Calculated properties

Sr5Ti2N6 (space group C2/c), interstitial N, in the growth that favours it most
functional: r2SCAN with HSE06 band edges
formation energy at the VBM for charge state +1: 0.65 eV
formation energy at the VBM for charge state 0: 1.32 eV
formation energy at the VBM for charge state -1: 2.94 eV
formation energy at the VBM for charge state -2: 5.99 eV
formation energy at the VBM for charge state -3: 7.38 eV

C2/c niobium pentoxide (100)/P4/mmm Ca3BN3(110) heterointerface
functional: r2SCAN+rVV10 with HSE06 band edges
valence band offset (Nb2O5 relative to Ca3BN3): -2.86 eV
conduction band offset (Nb2O5 relative to Ca3BN3): -0.05 eV

orthorhombic YScGe2 (space group Pmc2_1)
functional: DFT-PBEsol
enthalpy of formation: -0.91 eV atom⁻¹

Ti3AlC2 MAX phase
functional: revPBE
modulus of elasticity in shear (isotropic): 124 GPa
Young's modulus (isotropic average): 293 GPa
effective isotropic Poisson ratio: 0.180
elastic constant C11: 344 GPa
elastic constant C12: 73.0 GPa
elastic constant C13: 64.4 GPa
expt.: shear modulus = 124 GPa, Young's modulus = 304 GPa (polycrystal, fine-grained), Poisson's ratio = 0.2 (295 K, pulse-echo ultrasound)

Cs2Th2Se5 (space group Cmc21)
functional: r2SCAN+rVV10
net spin moment: 0.00 Bohr magnetons per atom

monoclinic Bi3CmS6 (space group P2_1/m)
functional: r2SCAN+rVV10
E(VB) − E(VB−1) in the spin channel of the valence-band maximum: 0.07 eV

orthorhombic PdS2, interstitial hydrogen atom, under the most favorable growth conditions for the defect
functional: r2SCAN+rVV10 with HSE06 band edges
formation energy at the VBM for charge state +1: 1.09 eV
formation energy at the VBM for charge state -1: 1.94 eV
formation energy at the VBM for charge state -2: 3.42 eV

orthorhombic Sr2Au3 (space group Cmcm)
functional: DFT-r2SCAN
imaginary part of the interband dielectric function at 0.5 eV: 44
imaginary part of the interband dielectric function at 0.75 eV: 19
imaginary part of the interband dielectric function at 1 eV: 12
imaginary part of the interband dielectric function at 1.25 eV: 13
imaginary part of the interband dielectric function at 1.5 eV: 15
imaginary part of the interband dielectric function at 2 eV: 11

monoclinic Mg3Si4O10(O2) (space group Cc)
functional: r2SCAN+rVV10
energy above the convex hull: 118 meV per atom
cohesive energy: 5.93 eV atom⁻¹
D_calc: 2.74 g/cc

trigonal Mn9Co2Pt (space group P-3m1)
functional: RPA@PBEsol
remark: doubtful: it includes the strain energy of another functional's geometry
enthalpy of formation: 0.03 eV atom⁻¹

rhombohedral Hg3In2Se6 (space group R3)
functional: r2SCAN+rVV10
Hg 5d electron count per atom (filled states): 9.9
Hg 5d-band center vs. VBM (occupied states): -6.50 eV
In 5s electron count per atom (filled states): 1.0
In 5s-band center vs. VBM (occupied states): -6.19 eV
In 5p electron count per atom (filled states): 1.6
Se 4p electron count per atom (filled states): 4.7

delafossite CuTaN2 (space group R-3m)
functional: HSE06 + spin-orbit coupling
thermoelectric power of the undoped crystal at 900 K: -120 uV/K